DFT results

r2SCAN+rVV10 predicts that Fr2NaLuBr6 (Fm-3m) has an electron effective mass m* of 1.50 m0.
DFT-r2SCAN predicts that SnPtO₄ (I4₁md) has a volume per atom of 11.5 A^3/atom.
r2SCAN+rVV10 with HSE06 band edges gives Sn on the In site in BiIn₃S₄ (Cc) (site 4a at 0.03 0.39 0.78) a donor level (0/+) above E_v of 1.19 eV and a donor level (0/+) below E_c of 0.01 eV.
DFT-r2SCAN predicts that ordered In₂.₅Ga₀.₅Sn (Pbam) has a PDOS(E_F) of indium 5s orbitals per eV per atom of In of 0.13, a PDOS(E_F) of indium 5p orbitals per eV per atom of In of 0.29, a PDOS(E_F) of gallium 4s orbitals per eV per atom of Ga of 0.12, a PDOS(E_F) of gallium 4p orbitals per eV per atom of Ga of 0.28, a PDOS(E_F) of tin 5s orbitals per eV per atom of Sn of 0.088 and a PDOS(E_F) of tin 5p orbitals per eV per atom of Sn of 0.46.
r2SCAN+rVV10 predicts that C₅H₅N₂NaO₄ (P1̄) has an effective mass of holes at 6° to the a-axis of 2.6 m0, a hole mass m_h at 6° off the b-axis of 4.6 m0 and a hole mass 6° off the ab-plane normal of 28 m0.
HSE06+D3(BJ) predicts that C₁₈H₈N₄O₂ (C2/m) (at 1 GPa) (remark: doubtful) has a directionally averaged hole effective mass (harmonic mean) of 1.746 m0.
In experiments on NbRhSn (F-43m), the volume is 19.21 Å³/atom (diffraction). DFT-r2SCAN gives NbRhSn half-Heusler a volume per atom of 19.6 A^3/atom.
DFT-r2SCAN gives the (010) surface of BaCa2Ge3O9 (P-1) (ending in O over O, Ba, Ge and O) a surface energy γ of 0.73 J m⁻².
DFT-r2SCAN gives ZrZnGa (P-6m2) a real permittivity ε′ at 633 nm of 5.1 and an imaginary permittivity ε″ at 633 nm of 20.
r2SCAN+rVV10 predicts that C10H13Cl3CoN4 (Cc) has an average volume of cobalt atoms by Bader partitioning of 12.2 Å^3, an average volume of carbon atoms by Bader partitioning of 10.0 Å^3, an average volume of nitrogen atoms by Bader partitioning of 14.6 Å^3, an average volume of hydrogen atoms by Bader partitioning of 5.1 Å^3 and an average volume of chlorine atoms by Bader partitioning of 32.9 Å^3.
DFT (LDA) predicts that a neutral Sc vacancy defect in Sc₄MoAl₃ (I4/mmm) (32-atom cell) has a density of states within about 0.4 eV of the Fermi energy of 0.789 states/eV per atom.
r2SCAN+rVV10 predicts that C₁₆H₁₀N₄O₄PbS₂ (P2/c) has an average volume of lead atoms by Bader partitioning of 24.7 Å^3, an average volume of carbon atoms by Bader partitioning of 8.9 Å^3, an average volume of oxygen atoms by Bader partitioning of 16.2 Å^3, an average volume of nitrogen atoms by Bader partitioning of 15.6 Å^3, an average volume of hydrogen atoms by Bader partitioning of 4.7 Å^3 and an average volume of sulfur atoms by Bader partitioning of 24.1 Å^3.
r2SCAN+rVV10 gives Gd4CoAt5 (P-1) a modulus of the Gd atomic spin moment with SO coupling of 7.09 Bohr magnetons and a modulus of the Co atomic spin moment with SO coupling of 1.08 Bohr magnetons.
DFT-r2SCAN gives Ba₃Pd₂Ga₂ (Immm) a ratio of absorption cross-section to particle volume for a small sphere suspended in water at wavelengths of 400 to 700 nm of 26 μm²/μm³ and a ratio of absorption cross-section to particle volume for a small sphere suspended in water at wavelengths of 700 to 1350 nm of 6.2 μm²/μm³.
vdW-DF gives Sc₂Fe₂CSn₂(010) surface (C2/m) (6.7 Å film) a density of states within about 0.2 eV of the Fermi energy of 0.610 states/eV per atom, a spin polarization near the Fermi level of 6.23 % and a maximum local spin moment of 2.160 Bohr magnetons.
r2SCAN+rVV10 predicts that the (001) surface of Cu2In2Te3S (C2) (ending in half a plane of Te over Cu) has a surface energy γ of 0.58 J m⁻².
r2SCAN+rVV10 predicts that NaCu₂TeCl₈ (P1̄) has an energy above the hull (EAH) of 43 meV/atom, an energy of cohesion of 2.84 eV atom⁻¹, a crystal density of 3.19 g/cm³ and a heat of formation with spin-orbit effects included of -0.965 eV atom⁻¹.
DFT-r2SCAN gives ordered In₀.₁₂₅Ga₀.₈₇₅As (F4̄3m) (at 600 K) a frequency at which the normalised accumulated lattice thermal conductivity reaches 50% of 49 cm-1 and a frequency at which the normalised accumulated lattice thermal conductivity reaches 90% of 116 cm-1.
DFT-r2SCAN predicts that Y2Ir2Sn (Immm) has a volume per atom of 21.5 A^3/atom.
PBE+U predicts that BaGd2O4 (Pnma) has a net magnetic moment μ of 0.00 μ_B/atom.
r2SCAN+rVV10 gives Cs₂MgGeTe₄ (I4̄2m) a theoretical VBM–CBM gap of 1.16 eV.
DFT-r2SCAN gives YAu₃ (Fm3̄m) a CIELAB lightness L* of 91, a colour parameter a* of -6, a color parameter b* of 27 and a CIELAB chroma C* of 28.
DFT-r2SCAN gives Ge₂ON₂ (Cmc2₁) (at 600 K) a lattice thermal conductivity along the a axis within a single 100 nm grain of 7.7 W/(m K), a b-axis κ_ph within one 100 nm crystallite of 10 W/(m K) and an intragranular κ_lat along the c axis (grain size 100 nm) of 11 W/(m K).
r2SCAN+rVV10 predicts that La₆SiAs₂S₃ (C2/m) has a PDOS(E_F) of lanthanum 5d orbitals per eV per atom of La of 0.47, a PDOS(E_F) of lanthanum 4f orbitals per eV per atom of La of 0.073, a PDOS(E_F) of silicon 3p orbitals per eV per atom of Si of 0.16, a PDOS(E_F) of arsenic 4s orbitals per eV per atom of As of 0.001, a PDOS(E_F) of arsenic 4p orbitals per eV per atom of As of 0.071 and a PDOS(E_F) of sulfur 3p orbitals per eV per atom of S of 0.047.
r2SCAN+rVV10 gives amorphous Ta₀.₉₄Ga₀.₀₆O₂.₄₄ (remark: a learned potential made the glass; this method failed its lab check; its conductivities tend to be low) an AF thermal conductivity at 100 K of 0.352 W/(m K), an AF thermal conductivity at 150 K of 0.467 W/(m K), an AF thermal conductivity at 200 K of 0.548 W/(m K), an AF thermal conductivity at 250 K of 0.607 W/(m K), an AF thermal conductivity at 400 K of 0.709 W/(m K) and an AF thermal conductivity at 500 K of 0.744 W/(m K).
G₀W₀@PBEsol predicts that ScIn₄S₇ (C2/m) (start: PBEsol) has an excited-electron lifetime at 2 eV from one-shot GW on top of PBEsol of 2.0 fs, an electron IMFP at 2 eV from PBEsol-based G0W0 of 0.4 nm, a G0W0/PBEsol hot-hole lifetime at 2 eV of 7.4 fs, a hole λ_inel (2 eV, G₀W₀ on PBEsol) of 1.6 nm and an electron IMFP at 5 eV from PBEsol-based G0W0 of 0.6 nm.
DFT-r2SCAN predicts that Ge on the As site (site 1 of 2) in In₂Al₃PAs₄ (I4̄m2) (1 in 12) has a substitution energy of 1.80 eV.
PBEsol+DMFT predicts that B2 CoFe (Pm3̄m) (+4.5% biaxial strain in the (110) plane, other dimensions held) has a maximum dynamically screened moment of a d shell in the paramagnetic state of 2.490 Bohr magnetons and a largest instantaneous d-electron local moment of 2.730 Bohr magnetons.
r2SCAN+rVV10 gives amorphous Zn₀.₄₉In₀.₃₅Ga₀.₁₆O₁.₂₅₅ (remark: a learned potential made the glass) a harmonic phonon specific heat at 500 K of 0.496 kJ/(kg K) and a harmonic phonon specific heat at 600 K of 0.509 kJ/(kg K).
r2SCAN+rVV10 gives CuSn2Sb3 (Cc) a volume per atom of 31.2 A^3/atom.
DFT-HSE06 gives V₄InAlC₂ (P6̄m2) a density of states within about 0.2 eV of the Fermi energy of 0.452 states/eV per atom.
r2SCAN+rVV10 gives C2H4LiO5P (P21/c) a Pugh's ratio B/G of 2.28, a longitudinal speed of sound of 4.94 km s⁻¹, a speed of sound (transverse waves) of 2.60 km s⁻¹, a mean sound speed of 2.90 km s⁻¹, a Θ_D of 410 K and a minimum lattice thermal conductivity κ_min of 1.3 W/(m K).